Calculated properties

monoclinic K2Sn2S5 (C2/c, monoclinic)
functional: r²SCAN+D3
energy of formation: -0.94 eV/atom

Sr2SnBiN (P4/mmm)
functional: r²SCAN+rVV10
energy of formation: -0.72 eV/atom

hexagonal CaTiB4 (P6/mmm, hexagonal)
functional: r²SCAN+rVV10
energy of formation: -0.67 eV/atom

rhombohedral Ba2Sr(BO3)2 (R-3m, rhombohedral)
functional: DFT-r2SCAN
energy of formation: -3.04 eV/atom

B33 HfPt (Cmcm)
functional: DFT-r2SCAN
energy of formation: -1.22 eV/atom
experiment: formation enthalpy -226 kJ/mol (experimental value quoted from Gachon et al.)

trigonal Eu2MnH6 (P-3m1, trigonal)
functional: MACE-MPA-0 (machine-learned potential)
energy of formation: -0.46 eV/atom

ZrNbMo2Ge2 (Pmn21)
functional: r²SCAN+D3(BJ)-ATM
energy of formation: -0.50 eV/atom

orthorhombic LaSbS2F2 (Pmn21, orthorhombic)
functional: SCAN+rVV10
energy of formation: -2.39 eV/atom

Mg2CdF6 (Pbcn)
functional: r²SCAN+rVV10
energy of formation: -3.40 eV/atom

tetragonal YGa2Ge2 (I4/mmm, tetragonal)
functional: PET-OMAD-S (machine-learned potential)
energy of formation: -0.27 eV/atom

monoclinic CaMgPtGa (C2/m, monoclinic)
functional: DFT-r2SCAN
energy of formation: -0.77 eV/atom

monoclinic MoWVSnS8 (Cm, monoclinic)
functional: DFT-r2SCAN
remark: doubtful: it includes the strain energy of another functional's geometry
energy of formation: -0.69 eV/atom